First-principles data

Calculations on ScFeIn5 [P4/mmm, no. 123] with DFT (r2SCAN) yield a V_zz(Sc) of -0.55 ×10²¹ V/m², a η of the EFG at Sc of 0.00, a Sc quadrupolar coupling magnitude of 2.90 MHz, a maximum scandium nuclear quadrupole resonance (NQR) frequency of 0.622 MHz, a V_zz(Fe) of 1.52 ×10²¹ V/m² and a η of the EFG at Fe of 0.00.
Calculations on electrons in Cu2ZnSiSeS3 [Cm] with r2SCAN+SOC yield a thermopower at 900 K for a doping level of 1e+18 cm⁻³ of -479 μV K⁻¹, a thermopower at 900 K for a doping level of 1e+19 cm⁻³ of -289 μV K⁻¹ and a thermopower at 900 K for a doping level of 1e+20 cm⁻³ of -159 μV K⁻¹.
With DFT (r2SCAN), we obtain for Mn2PtGe [P4/mmm] (-3.6% uniaxial strain along [100], other dimensions held) (remark: without LO-TO splitting) a highest Γ-point phonon frequency of 269 1/cm.
With r2SCAN+rVV10, we obtain for YTe2 [Immm, no. 71] a g(E_F) of 0.31 per eV per atom.
Calculations on InGeMoO6 [P42nm, no. 102] with r2SCAN+U yield a ∂E_g/∂p of 2.7 meV/GPa, a calculated band gap volume deformation potential of -0.62 eV, a calculated slope of the minimum direct gap vs. ln(V/V_0) of -0.61 eV, a d(log moment)/d(log volume) of 0.52 and a hydrostatic bulk modulus of 230 GPa.
With EAM (force field), we obtain for TaMo6 [I4/mmm, no. 139] an elastic modulus C44 of 109.4 GPa, a polycrystalline Poisson's ratio ν (Hill average) of 0.304, a longitudinal acoustic velocity (polycrystalline average) of 5.976 km s⁻¹, a transverse sound velocity v_t of the polycrystalline aggregate of 3.171 km s⁻¹ and a θ_D from the mean sound velocity of 419.5 K.
With DFT (r2SCAN), we obtain for Cu2InSn [Pmm2, no. 25] a reflectivity at 450 nm of 75 %, a reflectivity at 550 nm of 76 %, a reflectivity at 633 nm of 75 % and a reflectivity at 650 nm of 75 %.
Calculations on HfTi4Cu [P4/mmm, no. 123] with DFT (r2SCAN) yield a Drude plasma frequency of 3.28 eV, an RMS Fermi velocity of 2.78 ×10⁵ m/s, a ρ·λ of 13.8 ×10⁻¹⁶ Ω m², a plasma frequency along the direction where it is lowest of 3.13 eV, a largest principal plasma frequency of 3.35 eV and a figure of merit ρλ along the optimal transport axis of 12.7 ×10⁻¹⁶ Ω m².
Calculations on Zr substituting for Hf in Hf2Ni3Cu4 [C2/m] (1 in 8) with r2SCAN+rVV10 yield a D(E) averaged from about 0.4 eV below to about 0.4 eV above E_F of 0.505 states/eV per atom.
With r2SCAN+rVV10, we obtain for the Mössbauer signal from 155Gd nuclei in CsGdZnTe3 [Cmcm, no. 63] a Gd IS (vs. SmPd3 source) of 0.54 mm/s, a Mössbauer quadrupole coupling of gadolinium of 2.29 mm/s, a V_zz(Gd) of 5.21 ×10²¹ V/m² and a η of the EFG at Gd of 0.22.
Calculations on KInAs2O7 [P-1, no. 2] with DFT (r2SCAN) yield an enthalpy of formation of -1.67 eV per atom.
Calculations on Ga4SiO8 [C2/m, no. 12] (at 300 K) with DFT (r2SCAN) yield an a-axis lattice thermal conductivity of 7.6 W/m·K, a b-axis lattice thermal conductivity of 16 W/m·K and a κ_L along c of 9.8 W/m·K.
With DFT (r2SCAN), we obtain for Fe4N [P63/mmc] an average volume per atom of 11.1 Å³ per atom. In the lab, Fe4N (P-43m) shows a volume of 10.89 Å³/atom (diffraction).
With DFT (r2SCAN), we obtain for Al6Am4O12Se [I-43m] a hull distance of 9 meV/atom, an atomisation energy per atom of 6.01 eV per atom, a density of 5.84 g/cm3 and a formation energy per atom including spin-orbit coupling of -3.054 eV per atom.
Calculations on Y6Pt2Te3Se [C2/m] with r2SCAN+rVV10 yield a calculated band gap E_g of 0.00 eV.
With DFT (r2SCAN), we obtain for Y2FeC2 [C2/m, no. 12] a calculated band gap E_g of 0.00 eV.
Calculations on K3DyF6 [P-31m, no. 162] with hybrid DFT (HSE06) (remark: 4f levels left out) yield a calculated E_g (direct) of 8.26 eV and a calculated E_g^SOC of 8.25 eV.
With hybrid DFT (HSE06), we obtain for the (010) surface of CaYCuSe2S [Cmcm, no. 63] (terminated by Ca over 2 Se, from the bulk band edges) a conduction band minimum below the vacuum level of 2.13 eV.
With DFT (r2SCAN), we obtain for Cu2C5NH4SBr [Pc, no. 7] an elastic modulus c44 of 11.7 GPa, an elastic modulus c55 of 9.9 GPa, an elastic modulus c66 of 6.4 GPa, an elastic modulus c15 of -2.9 GPa, an elastic modulus c25 of -6.0 GPa and an elastic modulus c35 of -5.7 GPa.
Calculations on holes in CaO2 [C2/c] with r2SCAN+SOC yield a maximum PF/τ at 300 K of 6.0 ×10¹⁰ W/(m K² s), a maximum PF/τ at 600 K of 18 ×10¹⁰ W/(m K² s) and a maximum PF/τ at 900 K of 32 ×10¹⁰ W/(m K² s).
Calculations on La0.5Bi0.5ScO3/BaTi0.25Ge0.75O3, pseudomorphic on BaTi0.25Ge0.75O3(001) with a dielectric-dependent hybrid+SOC (remark: this method failed a lab check: barrier for electrons) yield a conduction band offset (BaTi0.25Ge0.75O3 relative to La0.5Bi0.5ScO3) of -1.660 eV.
Calculations on C4H20MnN2O10S2 [P-1] with r2SCAN+U+rVV10 yield a critical temperature for antiferromagnetic order of 1.4 K, a T_ord (mean field) of 5.5 K, a θ_CW of -5.7 K, an energy span of the magnon dispersion of 0.58 meV, a speed of the fastest magnons of 0.47 km s⁻¹ and a magnon velocity (minimum) of 0.01 km s⁻¹.
Calculations on Y6Ge3S14 [P3, no. 143] with DFT (r2SCAN) yield a K/μ of 2.26, a speed of sound (longitudinal) of 4.88 km s⁻¹, a shear-wave speed c_s of 2.57 km s⁻¹, a mean sound velocity v_m of 2.88 km s⁻¹, a Debye temperature θ_D of 308 K and a minimal lattice thermal conductivity (k_min) of 0.72 W/m·K.
Calculations on cubic SrZrO3(100)/hexagonal CuScO2(11-20) with r2SCAN+rVV10 with HSE06 band edges yield a valence band offset (SrZrO3 relative to CuScO2) of -1.21 eV and a conduction band offset (SrZrO3 relative to CuScO2) of -0.0138 eV.